Simulation summary

At the r²SCAN+U+rVV10 level, spessartine (Al<sub>2</sub>Mn<sub>3</sub>Si<sub>3</sub>O<sub>12</sub>) shows a heat of formation of -2.90 eV/atom. Experimentally, it has a formation enthalpy of -5695 kJ/mol (polycrystal).
At the vdW-DF level, GaCuTi<sub>2</sub> (P4/mmm, no. 123) shows a heat of formation of -0.22 eV/atom.
According to r2SCAN, NbZnAl2 (P4/mmm) has a heat of formation of -0.34 eV/atom.
According to PET-MAD-S 1.6+D3(BJ) (machine-learned potential), a two-dimensional crystal of Sb<sub>4</sub>S<sub>3</sub>Se<sub>3</sub> (Pm, no. 6) (layer count 1) has a heat of formation of -0.23 eV/atom.
According to r2SCAN, CaTiOF4 (C2/c) has a heat of formation of -3.84 eV/atom.
According to PBE, Zn4Si2O7(OH)2·H2O (Imm2) has a heat of formation of -1.72 eV/atom. Experiment gives it a formation enthalpy of -3865 kJ/mol for Zn4Si2H4O10 (298.15 K, melt solution calorimetry).
At the r²SCAN+U level, TaCeBa<sub>2</sub>O<sub>6</sub> (C2/m, no. 12) shows a heat of formation of -3.49 eV/atom.
According to r2SCAN, EuRe2Os2B4 (P-4) has a heat of formation of -0.34 eV/atom.